According to r²SCAN, MoSi2-type Ti2Zn has a plasma frequency of 3.89 eV, a rms Fermi velocity of 3.19 ×10⁵ m/s, a resistivity times mean free path of 11.0 ×10⁻¹⁶ Ω m², a lowest plasma frequency of 3.54 eV, a highest plasma frequency of 4.06 eV and a resistivity times mean free path along best axis of 9.98 ×10⁻¹⁶ Ω m².
According to r²SCAN, AlLa3NiS7 [#173] has a gap slope with pressure of -35.0 meV/GPa, a theoretical gap slope with log volume of 2.01 eV, a theoretical least direct gap slope with log volume of 0.99 eV, a log moment slope with log volume of 0.18 and a hydrostatic bulk modulus of 57.4 GPa.
According to SevenNet-0 (machine-learned potential), copper thiochromite (CuCr2S4) [#141] (-1% biaxial strain in the (001) plane) has a volume of 16.9 Å³ per atom. When unstrained CuCr2S4 (Fd-3m) is measured, the volume is 16.91 Å³/atom (diffraction).
At the r2SCAN+rVV10 level, the (10-14) surface of NaBiTe2 [R-3m] shows a surface energy of 0.35 J/m².
At the r²SCAN level, BaPt2Si4 [#139] shows a volume of 21.3 Å³ per atom.
At the r2SCAN+rVV10 shifted to the HSE06 gap level, Cl3InMg [#62] shows a theoretical onset above band gap of 0.00 eV, an onset of direct absorption at 10 per μm of 4.17 eV, a direct absorption at 589 nm of 0.00 per μm and an efficiency of an ideal solar cell 0.5 μm thick by direct absorption of 9.0 %.
According to r2SCAN+rVV10, Br4NaNbO [#5] has a hole density of states mass of 8.2 m_e, an effective density of valence states at 300 K of 5.9e+20 per cm³ and a distance to the next valence band of 0.04 eV.
According to r²SCAN, a dilute Ir dopant in CHf3N2 [#71] has a heat of solution of Ir of 2.61 eV, a heat of solution of Ir at saturation of 3.05 eV and a change of volume by one atom of Ir of 4.4 Å³.